First-principles data

Calculations on ZnHfN2 (#6) (pH: 7) with a Pourbaix diagram (r2SCAN, with tabulated energies of ions and oxides) yield an aqueous decomposition free energy ΔG_pbx at 0 V and pH 7 of 1.23 eV/atom, a proportion of atoms other than O and H forming aqueous or gaseous species at 0 V and pH 7 of 75 % and a PBR based on oxygen-containing solid products (pH 7, 0 V) of 0.7.